Measured properties

When TbN (NaCl type, Fm-3m, Z = 4) is measured, the volume of the unit cell is 120.3 Å³, or 15.03 Å³ per atom. When LiTmS2 (α-NaFeO2 type, R-3m, hexagonal axes, 12 atoms per cell, X-ray diffraction) is measured, the volume of the unit cell is 234.6 Å³, or 19.55 Å³ per atom. Researchers measured Zr5AlSn3 (P63/mcm, Z = 2, polycrystal, X-ray powder diffraction) and found that its volume of the unit cell is 377.3 Å³, or 20.96 Å³ per atom. When PrB2Rh3 (P6/mmm, Z = 1, diffraction) is measured, the volume of the unit cell is 80.19 Å³, or 13.37 Å³ per atom. Researchers measured BaVOF4 (Fdd2, 112 atoms per cell, diffraction) and found that its volume of the unit cell is 1613 Å³, or 14.40 Å³ per atom. Researchers measured MgY (cubic, Pm-3m, 2 atoms per cell, phase in as-cast multiphase Mg-Ca-Mn-Zr-Y alloy, XRD) and found that its volume of the unit cell is 54.87 Å³, or 27.44 Å³ per atom. When H8C4Cl2O (C2/c, Z = 8, 200 K, diffraction) is measured, the volume of the unit cell is 1485 Å³, or 12.37 Å³ per atom. Researchers measured Li2Ga (Cmcm, Z = 4, X-ray diffraction) and found that its volume of the unit cell is 190 Å³, or 15.83 Å³ per atom.